Calculated properties

| formula | space group | case | method | remark | result | measured |
|---|---|---|---|---|---|---|
| BaCuIn2 | Cmcm | - | r2SCAN | - | bulk modulus 43 GPa | - |
| BaWTeO5F2 | P2_1/c | 300 K | r2SCAN | - | grain-interior phonon thermal conductivity parallel to a at 100 nm grain size 0.65 W/(m K); lattice thermal conductivity along the b axis within a single 100 nm grain 0.94 W/(m K); κL along c in a single 100 nm grain 1.4 W/(m K) | - |
| CuAsSe | Pbcn | copper antisite on the arsenic site | the study of a defect in HSE06 (with r2SCAN's lattice and size correction) | - | acceptor transition level of the defect above the valence band maximum (HSE06) 0.14 eV; HSE06 energy separation between the deepest defect level and the nearest band edge 0.23 eV | - |
| NaCd2AlSe4 | I-42m | - | r2SCAN+rVV10 | - | formation energy from the elements -0.95 eV/atom | - |
| HfTiNbGe | P4mm | - | PET-MAD-S 1.6 (machine-learned potential) | without LO-TO splitting | top zone-centre optical mode 256 cm⁻¹ | - |
| (20-1)-oriented (NH4)3Ga2(PO4)3 surface | C2/c | O termination above O, O and 3 H, from the bulk band edges | r2SCAN | - | surface ionization energy 7.72 eV | - |
| spinel magnesium thiochromite | - | - | r2SCAN | without LO-TO splitting | top zone-centre optical mode 382 cm⁻¹ | - |
| Ni3GeSi5 | P3m1 | - | r2SCAN | - | crystallographic density Dx 5.36 g cm⁻³; formation energy with respect to competing phases 45 meV atom⁻¹; cohesive energy (E_coh) 4.86 eV/atom; DOS at the Fermi level 0.26 per eV per atom | - |
| SrCd3(CO3)4 | R32 | - | r2SCAN | - | V/N 12.4 Å³ per atom | - |
| K2MnW3O12 | R-3m | - | HSE06 | - | largest unsigned sphere-projected magnetic moment among manganese sites 2.54 μB | - |
| MgIn2Al | P4mm | - | r2SCAN | - | ρλ along the worst axis 11.0 ×10⁻¹⁶ Ω m² | - |
| Ag6AuSb | P4/mmm | - | r2SCAN | - | formation energy from the elements 0.01 eV/atom | - |
| PdAgAu4 | P-1 | - | r2SCAN | - | avg. Bader vol. (Pd) 15.5 Å³; avg. Bader vol. (Ag) 15.3 Å³; avg. Bader vol. (Au) 17.9 Å³ | - |
| TiFeAl2 | F-43m | - | r2SCAN | - | elastic stiffness C11 145 GPa; elastic stiffness C12 92.0 GPa; elastic stiffness C44 109 GPa | - |
| K2AgPSe4 | Fddd | - | r2SCAN+rVV10 | - | m*_DOS (electrons) 0.53 m0; Nc at 300 K 9.7e+18 per cm³; energy separation between the two lowest conduction bands 0.75 eV; hole effective mass 1.3 m0; DOS effective mass m*_DOS (holes) 2.1 m0; VB effective density of states at 300 K 7.5e+19 per cm³ | - |
| (101)-oriented L10 CoNi surface | - | CoNi termination above CoNi | r2SCAN | - | sphere-integrated magnetic moment of the topmost cobalt atoms 2.05 μB; sphere-integrated magnetic moment of the topmost nickel atoms 0.81 μB | - |
| Y2AlGe3 | Pnma | - | r2SCAN | - | partial DOS of Y 4d states at EF per eV and Y atom 0.53; partial DOS of Al 3p states at EF per eV and Al atom 0.13; partial DOS of Ge 4s states at EF per eV and Ge atom 0.027; partial DOS of Ge 4p states at EF per eV and Ge atom 0.23 | - |
| TaWSe3Te | P3m1 | - | HSE06+D3(BJ) | - | mean density of states in a window of roughly ±0.2 eV centred on EF 0.433 states/eV per atom | - |
| La4Ir2Te | R-3m | - | r2SCAN+rVV10 | - | L* (CIELAB colour) 64; CIELAB a* (+ red, − green) 5; CIELAB yellow-blue coordinate b* -10; C* value in CIELAB color space 11 | - |
| CaInBi2 | P4/mmm | - | r2SCAN+rVV10 | - | density of states at the Fermi energy 0.40 per eV per atom | - |
| Pd4PtZn5 | P4/mmm | - | r2SCAN | - | avg. Bader charge (Pd) -0.47 e; avg. Bader charge (Pt) -0.69 e; avg. Bader charge (Zn) 0.51 e | - |
| NaMnSi2O6 | C2/c | - | r2SCAN+U | - | V/N 10.6 Å³ per atom | volume = 10.60 Å³/atom (diffraction) |
| Ca4Zn | I4/m | same cell size and shape as Sr4Zn | HSE06 | - | lowest optical phonon frequency at Γ (imaginary shown as negative) 57.92 cm⁻¹ | - |
| CoV3W2Te12 | P3m1 | double counting: fixed, bands: r2scan, kelvin: 600 | r2SCAN+DMFT at 600 K with a fixed double counting | - | smaller of the magnetic-ion shares of the valence and conduction band edge states in DMFT, taken as 0 when no gap exists or a wide band sets it 0.00 % | - |